When orthorhombic Al2Ga2O9Sb2 [No. 55] (at a temperature of 300 K) is calculated with DFT-r2SCAN, the lattice thermal conductivity is 5.0 W m-1 K-1, the isotopically pure lattice thermal conductivity is 5.0 W m-1 K-1, the lattice thermal conductivity at a grain size of 100 nm is 3.2 W m-1 K-1, the phononic thermal diffusivity is 2.0 mm²/s and the volumetric heat capacity at constant volume is 2.48 MJ/(m³ K). When orthorhombic bismuth niobate (at a temperature of 600 K) is calculated with DFT-r2SCAN, the a-axis phonon thermal conductivity κph is 2.0 W m-1 K-1, the phonon thermal conductivity along b is 1.7 W m-1 K-1 and the c-axis lattice thermal conductivity is 1.4 W m-1 K-1. When monoclinic As2MgO8Sn [No. 12] (at a temperature of 600 K) is calculated with DFT-r2SCAN, the lattice thermal conductivity is 4.4 W m-1 K-1, the isotopically pure lattice thermal conductivity is 4.4 W m-1 K-1, the lattice thermal conductivity at a grain size of 100 nm is 3.5 W m-1 K-1, the phononic thermal diffusivity is 1.4 mm²/s, the volumetric heat capacity at constant volume is 3.04 MJ/(m³ K) and the anharmonic phonon linewidth as a percentage of phonon frequency (weighted by heat capacity) is 3.6. When MgCoGaO4 [P4122] (at 300 K) is calculated with r2SCAN+U, the lattice thermal conductivity is 53 W m-1 K-1, the isotopically pure lattice thermal conductivity is 54 W m-1 K-1, the lattice thermal conductivity at a grain size of 100 nm is 19 W m-1 K-1, the phononic thermal diffusivity is 18 mm²/s, the volumetric heat capacity at constant volume is 2.99 MJ/(m³ K) and the anharmonic phonon linewidth as a percentage of phonon frequency (weighted by heat capacity) is 0.41. We ran r2SCAN+U on 2H-silver cobalt oxide [No. 194] (at a temperature of 600 K) and found that its lattice thermal conductivity is 34 W m-1 K-1, its isotopically pure lattice thermal conductivity is 35 W m-1 K-1, its lattice thermal conductivity at a grain size of 100 nm is 24 W m-1 K-1, its phononic thermal diffusivity is 9.9 mm²/s, its volumetric heat capacity at constant volume is 3.48 MJ/(m³ K) and its anharmonic phonon linewidth as a percentage of phonon frequency (weighted by heat capacity) is 0.98. When orthorhombic B2FLi6O6Rb [No. 62] (at a temperature of 300 K) is calculated with DFT-r2SCAN, the lattice thermal conductivity is 1.5 W m-1 K-1, the isotopically pure lattice thermal conductivity is 1.6 W m-1 K-1, the lattice thermal conductivity at a grain size of 100 nm is 1.4 W m-1 K-1, the phononic thermal diffusivity is 0.58 mm²/s, the volumetric heat capacity at constant volume is 2.60 MJ/(m³ K) and the anharmonic phonon linewidth as a percentage of phonon frequency (weighted by heat capacity) is 4.5. We ran DFT-r2SCAN on triclinic CsH3O6P2 [No. 2] (at a temperature of 300 K) and found that its a-axis phonon thermal conductivity κph is 1.1 W m-1 K-1, its phonon thermal conductivity along b is 1.4 W m-1 K-1 and its c-axis lattice thermal conductivity is 0.67 W m-1 K-1. We ran r2SCAN+U on rhombohedral La2NiO6Zn [No. 148] (at a temperature of 300 K) and found that its a-axis phonon thermal conductivity κph is 2.2 W m-1 K-1, its phonon thermal conductivity along b is 2.2 W m-1 K-1 and its c-axis lattice thermal conductivity is 2.7 W m-1 K-1. We ran r2SCAN+rVV10 on tetragonal bismuth oxide bromide [No. 129] (at a temperature of 300 K) and found that its lattice thermal conductivity is 3.6 W m-1 K-1, its isotopically pure lattice thermal conductivity is 3.6 W m-1 K-1, its lattice thermal conductivity at a grain size of 100 nm is 2.8 W m-1 K-1, its phononic thermal diffusivity is 2.0 mm²/s, its volumetric heat capacity at constant volume is 1.80 MJ/(m³ K) and its anharmonic phonon linewidth as a percentage of phonon frequency (weighted by heat capacity) is 3.2. When tetragonal ordered Sn0.5Ge0.5O2 [No. 109] (at a temperature of 300 K) is calculated with DFT-r2SCAN, the a-axis phonon thermal conductivity κph is 14 W m-1 K-1, the phonon thermal conductivity along b is 14 W m-1 K-1 and the c-axis lattice thermal conductivity is 24 W m-1 K-1. When NiNb2O6 [Pbcn] (at 300 K) is calculated with r2SCAN+U, the a-axis phonon thermal conductivity κph is 5.6 W m-1 K-1, the phonon thermal conductivity along b is 5.8 W m-1 K-1 and the c-axis lattice thermal conductivity is 8.5 W m-1 K-1. We ran DFT-r2SCAN on rhombohedral F6PtZn [No. 148] (at a temperature of 600 K) and found that its a-axis phonon thermal conductivity κph is 2.9 W m-1 K-1, its phonon thermal conductivity along b is 2.9 W m-1 K-1 and its c-axis lattice thermal conductivity is 4.1 W m-1 K-1. When triclinic FeGaMn2O6 [No. 1] (at a temperature of 300 K) is calculated with r2SCAN+U, the lattice thermal conductivity is 7.7 W m-1 K-1, the isotopically pure lattice thermal conductivity is 7.8 W m-1 K-1, the lattice thermal conductivity at a grain size of 100 nm is 5.3 W m-1 K-1, the phononic thermal diffusivity is 2.5 mm²/s, the volumetric heat capacity at constant volume is 3.14 MJ/(m³ K) and the anharmonic phonon linewidth as a percentage of phonon frequency (weighted by heat capacity) is 2.1. We ran DFT-r2SCAN on orthorhombic CrMgN4Zn2 [No. 31] (at a temperature of 300 K) and found that its a-axis phonon thermal conductivity κph is 26 W m-1 K-1, its phonon thermal conductivity along b is 24 W m-1 K-1 and its c-axis lattice thermal conductivity is 26 W m-1 K-1. We ran DFT-r2SCAN on cubic Cr4MnSe8Zn [No. 216] (at a temperature of 600 K) and found that its lattice thermal conductivity is 5.2 W m-1 K-1, its isotopically pure lattice thermal conductivity is 5.3 W m-1 K-1, its lattice thermal conductivity at a grain size of 100 nm is 3.0 W m-1 K-1, its phononic thermal diffusivity is 2.7 mm²/s, its volumetric heat capacity at constant volume is 1.92 MJ/(m³ K) and its anharmonic phonon linewidth as a percentage of phonon frequency (weighted by heat capacity) is 1.6. When tetragonal AlFO4Sr3 [No. 140] (at a temperature of 300 K) is calculated with DFT-r2SCAN, the a-axis phonon thermal conductivity κph is 1.9 W m-1 K-1, the phonon thermal conductivity along b is 1.9 W m-1 K-1 and the c-axis lattice thermal conductivity is 1.7 W m-1 K-1. We ran DFT-r2SCAN on La(CO3)(OH) [P212121] (at 300 K) and found that its lattice thermal conductivity is 1.8 W m-1 K-1, its isotopically pure lattice thermal conductivity is 1.8 W m-1 K-1 and its volumetric heat capacity at constant volume is 2.26 MJ/(m³ K). When orthorhombic Ba3ZnB5O10(PO4) (BZBP) [No. 31] (at a temperature of 300 K) is calculated with DFT-r2SCAN, the lattice thermal conductivity is 1.4 W m-1 K-1, the isotopically pure lattice thermal conductivity is 1.5 W m-1 K-1, the lattice thermal conductivity at a grain size of 100 nm is 1.2 W m-1 K-1, the phononic thermal diffusivity is 0.70 mm²/s, the volumetric heat capacity at constant volume is 2.02 MJ/(m³ K) and the anharmonic phonon linewidth as a percentage of phonon frequency (weighted by heat capacity) is 2.9. When CaCrP2O7 [P-1] (at 300 K) is calculated with r2SCAN+U, the a-axis phonon thermal conductivity κph is 2.3 W m-1 K-1, the phonon thermal conductivity along b is 3.1 W m-1 K-1 and the c-axis lattice thermal conductivity is 1.6 W m-1 K-1. When Mg3Fe2O7 [Cmc21] (at 600 K) is calculated with r2SCAN+U, the lattice thermal conductivity is 2.4 W m-1 K-1, the isotopically pure lattice thermal conductivity is 2.4 W m-1 K-1, the lattice thermal conductivity at a grain size of 100 nm is 2.2 W m-1 K-1, the phononic thermal diffusivity is 0.61 mm²/s, the volumetric heat capacity at constant volume is 3.94 MJ/(m³ K) and the anharmonic phonon linewidth as a percentage of phonon frequency (weighted by heat capacity) is 5.7. In experiments on BiFeO3 (R3c), the thermal conductivity is 2.17 W/(m K) (295 K, optothermal Raman thermometry). When monoclinic BiFeO3 (bismuth ferrite) [No. 15] (at a temperature of 300 K) is calculated with r2SCAN+U, the lattice thermal conductivity is 1.9 W m-1 K-1, the isotopically pure lattice thermal conductivity is 1.9 W m-1 K-1, the lattice thermal conductivity at a grain size of 100 nm is 1.6 W m-1 K-1, the phononic thermal diffusivity is 0.69 mm²/s, the volumetric heat capacity at constant volume is 2.74 MJ/(m³ K) and the anharmonic phonon linewidth as a percentage of phonon frequency (weighted by heat capacity) is 4.8. We ran DFT-r2SCAN on tetragonal BaO5PdY2 [No. 127] (at a temperature of 600 K) and found that its lattice thermal conductivity is 1.9 W m-1 K-1, its isotopically pure lattice thermal conductivity is 1.9 W m-1 K-1, its lattice thermal conductivity at a grain size of 100 nm is 1.8 W m-1 K-1, its phononic thermal diffusivity is 0.67 mm²/s, its volumetric heat capacity at constant volume is 2.83 MJ/(m³ K) and its anharmonic phonon linewidth as a percentage of phonon frequency (weighted by heat capacity) is 7.2. We ran DFT-r2SCAN on orthorhombic Ni3S8Ta2 [No. 55] (at a temperature of 600 K) and found that its lattice thermal conductivity is 7.6 W m-1 K-1, its isotopically pure lattice thermal conductivity is 7.7 W m-1 K-1, its lattice thermal conductivity at a grain size of 100 nm is 5.0 W m-1 K-1, its phononic thermal diffusivity is 3.6 mm²/s, its volumetric heat capacity at constant volume is 2.11 MJ/(m³ K) and its anharmonic phonon linewidth as a percentage of phonon frequency (weighted by heat capacity) is 1.5. When trigonal Al2O7Rb2Sb2 [No. 164] (at a temperature of 600 K) is calculated with DFT-r2SCAN, the a-axis phonon thermal conductivity κph is 1.9 W m-1 K-1, the phonon thermal conductivity along b is 1.9 W m-1 K-1 and the c-axis lattice thermal conductivity is 0.89 W m-1 K-1.